First-principles data

hexagonal KCa(CO3)F (P-6m2)
functional: r2SCAN
average volume per atom: 14.2 Å3/atom
measured: volume 14.32 Å³/atom (293 K, diffraction)

tetragonal CaCu2Ge2 (I4/mmm)
functional: LAK
average volume per atom: 17.9 Å3/atom

Sc3Co6AlIn2 (C2/m)
functional: r2SCAN
average volume per atom: 14.1 Å3/atom

K3Nb(O2)4 (I-42m)
functional: r2SCAN
average volume per atom: 15.0 Å3/atom

orthorhombic KSe2 (Cmc21)
functional: r2SCAN+rVV10
average volume per atom: 30.6 Å3/atom

tetragonal Rb2KHTe (P4/mmm)
functional: r2SCAN+rVV10
average volume per atom: 32.7 Å3/atom

orthorhombic PbSn3S4 (Cmmm)
functional: WC
average volume per atom: 24.6 Å3/atom

Ta3CoN (P-1)
functional: r2SCAN
average volume per atom: 13.6 Å3/atom

tetragonal Hf2Rh2AsP (P-4m2)
functional: PBEsol
average volume per atom: 17.6 Å3/atom

CsCu2I3 (Cmcm)
functional: r2SCAN+rVV10
average volume per atom: 33.9 Å3/atom
measured: volume 34.94 Å³/atom (diffraction)

orthorhombic V6GaAl (Amm2)
functional: r2SCAN
average volume per atom: 13.7 Å3/atom

monoclinic SrZnF5 (C2/c)
functional: r2SCAN
average volume per atom: 15.8 Å3/atom

Sn2As3P (Cm)
functional: HSE06
average volume per atom: 27.7 Å3/atom

LaYMn2Rh2P4 (C222)
functional: r2SCAN
average volume per atom: 15.8 Å3/atom

CdP2 (Pna21)
functional: HSE06
average volume per atom: 23.4 Å3/atom
measured: volume 23.07 Å³/atom (diffraction)

monoclinic CuAuZn4 (C2/m)
functional: r2SCAN
average volume per atom: 14.0 Å3/atom

rhombohedral La2Fe11Ir6 (R-3m)
functional: r2SCAN
average volume per atom: 15.6 Å3/atom

CaBi2S3O (Cm)
functional: LDA
average volume per atom: 23.8 Å3/atom

monoclinic Ti2MoZr6N3 (C2/m), -3% axial strain in the [010] direction
functional: PET-MAD-S 1.6 (machine-learned potential)
average volume per atom: 16.6 Å3/atom

orthorhombic Ta2NiS5 (Cmcm)
functional: vdW-DF3-opt2
average volume per atom: 19.3 Å3/atom

orthorhombic MgBe3Te4 (Pmn21)
functional: r2SCAN+rVV10
average volume per atom: 24.9 Å3/atom

tetragonal CuAu3 (I4/mmm)
functional: r2SCAN
average volume per atom: 16.1 Å3/atom
measured: CuAu3 (Pm-3m): volume 17.07 Å³/atom (diffraction)

MAX-phase Zr2InN, +1% axial strain in the [0001] direction
functional: r2SCAN
average volume per atom: 17.6 Å3/atom

monoclinic PS2 (P21)
functional: r2SCAN+rVV10
average volume per atom: 22.2 Å3/atom

tetragonal BaRa2PbF8 (P4/mmm)
functional: r2SCAN
average volume per atom: 20.1 Å3/atom

hexagonal Zr2Mo3N5 (P-6m2)
functional: PET-MAD-S 1.6 (machine-learned potential)
average volume per atom: 11.0 Å3/atom

monoclinic AgBiO(AsO4) (C2/c)
functional: r2SCAN
average volume per atom: 14.9 Å3/atom

Ga2SiSe (I-42d)
functional: r2SCAN
average volume per atom: 23.1 Å3/atom

orthorhombic SrAgBi (Cmc21)
functional: PET-MAD-S 1.6 (machine-learned potential)
average volume per atom: 30.0 Å3/atom
measured: SrAgBi (P63/mmc): volume 29.10 Å³/atom (diffraction)

orthorhombic Pb3CdS4 (Amm2)
functional: r2SCAN+rVV10
average volume per atom: 24.8 Å3/atom

monoclinic K3Ce2HfSe6 (C2/m)
functional: r2SCAN+rVV10
average volume per atom: 28.9 Å3/atom

orthorhombic Fe2Ir (Cmcm)
functional: r2SCAN
average volume per atom: 13.0 Å3/atom